Simulation summary

NbPO5 in P4_2/m, No. 84 by r2SCAN → V/N 10.6 Å3/atom [measured: NbPO5 (P4/n): volume 11.97 Å³/atom (298 K, diffraction)]
perovskite Ti3AlC by PET-OMat-S (machine-learned potential) → V/N 14.6 Å3/atom
Ti2Pt2GeSi in R3m by SevenNet-l3i5 (machine-learned potential) → V/N 17.5 Å3/atom
rock-salt RbCl in Fm-3m by r2SCAN → V/N 36.5 Å3/atom [measured: volume 35.60 Å³/atom (diffraction)]